Computed values

K2NaSb (space group P63/mmc); BEEF-vdW; ρ: 2.34 g/cm³
InAlP<sub>2</sub> (space group P3m1), -4.5% biaxial strain in the (0001) plane; GGA-PBEsol; (0001) out-of-plane strain: 2.576 %
Pb<sub>3</sub>Te<sub>2</sub>I<sub>2</sub> (space group C2/m); r2SCAN+rVV10; total magnetic moment per atom: 0.0 μ_B/atom
Ca2ThI6 (space group No. 156); r2SCAN+rVV10; ρ: 5.13 g/cm³; E<sub>compound</sub> − E<sub>competing</sub> phases: 33 meV per atom; cohesive energy: 3.78 eV per atom
Rb2MoSe4 (space group Pnma); DD-r2SCANH with spin-orbit coupling; calculated bandgap energy: 2.1 eV
MgCdS<sub>2</sub> (space group P3m1), -1.5% uniaxial strain along [0001]; PBE+D3(BJ); mean atomic volume: 23 Å^3/atom
thorium diantimonide (ThSb<sub>2</sub>) (space group I4/mmm); r2SCAN+rVV10; E<sub>form</sub>: -0.9 eV per atom
gadolinium oxide chloride (GdOCl) (space group P-6m2), face: (0 0 1); PET-OMat, on slabs that it relaxed and DFT didn't; weighted surface energy of the Wulff shape (slabs relaxed by MLIP only): 0.27 J/m2; percentage of total facet area on the dominant form of the equilibrium habit, from slabs relaxed by a machine-learned force field (MLFF) alone: 66 %; flatness of the Wulff construction from ML-relaxed slabs without DFT relaxation: 4.4; elongation of the equilibrium crystal shape from slabs relaxed only with a machine-learning interatomic potential: 1; sphericity Ψ of the Wulff construction from MLIP-relaxed slabs without DFT relaxation: 0.66; relative area of {001} on the equilibrium crystal shape (ECS), from slabs optimised with an ML interatomic potential alone: 66 %
Fe<sub>2</sub>SbPSe<sub>6</sub>, two-dimensional structure, on the lattice of Mn2SbPSe6; r²SCAN (remark: doubtful); IP: 4.7 eV
ZrSn<sub>6</sub>F<sub>16</sub> (space group C2/c); r2SCAN+rVV10; mean atomic volume: 17 Å^3/atom
Mg<sub>5</sub>SiSb<sub>2</sub> (space group R-3m); r2SCAN+rVV10; mean atomic volume: 24 Å^3/atom
Ru<sub>3</sub>Cu (space group P-6m2); MACE-MPA-0 (machine-learned potential); frequency of the lowest Γ-point optical mode (negative values denote imaginary frequencies): 104.6 cm⁻¹
H|Si3|Cl at +1% strain with 18×10¹² holes per cm²; LDA (charged gate); electric-field-induced change in E<sub>g</sub>: -46 meV; gate voltage: -1.77 V; SiO₂-equivalent thickness of the total gate capacitance: 1.73 nm
NaGaS<sub>2</sub> (space group I-42d); HSE; calculated smallest direct band-gap energy E<sub>g</sub>,dir: 3.80 eV
TaSi<sub>3</sub>C<sub>4</sub> (space group P3m1); PET-OMAD-S (machine-learned potential); bulk modulus B<sub>0</sub>: 207 GPa
TbTa<sub>4</sub>C<sub>5</sub> (space group R-3m); PET-OMat, quasi-harmonic to first order, on a structure that the potential relaxed and DFT didn't; average linear thermal expansion coefficient at 300 K (machine-learning potential): 6.9 ppm/°C; linear thermal expansion coefficient along the a axis at 300 K from a machine-learning potential: 5.6 ppm/°C; α<sub>b</sub> (300 K, MLIP): 5.6 ppm/°C
Cs<sub>4</sub>Zr<sub>6</sub>SbTe<sub>11</sub> (space group Pm), (0 0 1) surface; r²SCAN; surface formation energy: 0.2 J/m2
SrPd<sub>2</sub>Pt<sub>6</sub>Te (space group P6/mmm); r²SCAN; mean atomic volume: 18 Å^3/atom
PdScO<sub>2</sub> (space group P6<sub>3</sub>/mmc); r2SCAN+rVV10; total magnetic moment per atom: 0.0 μ_B/atom
UOs (space group Pm-3m); r²SCAN; ρ: 18.05 g/cm³; E<sub>compound</sub> − E<sub>competing</sub> phases: 170 meV per atom; cohesive energy: 6.82 eV per atom
osbornite (titanium(III) nitride), +1.2% uniaxial strain along [001]; r²SCAN; mean atomic volume: 10 Å^3/atom [experiment: unstrained TiN (Fm-3m): volume = 9.49 Å³/atom (diffraction)]
barium copper tin sulfide (BaCu<sub>2</sub>SnS<sub>4</sub>) (space group P3<sub>1</sub>21); r²SCAN; E<sub>form</sub>: -1.0 eV per atom
LiTaOF4 (space group C2/c); r2SCAN+rVV10; bulk modulus B<sub>0</sub>: 46 GPa
CuSn<sub>2</sub>P<sub>2</sub> (space group R-3m); GGA-PBE; ρ: 5.62 g/cm³; E<sub>compound</sub> − E<sub>competing</sub> phases: 168 meV per atom; cohesive energy: 3.29 eV per atom; N(E<sub>F</sub>): 0.32 per eV per atom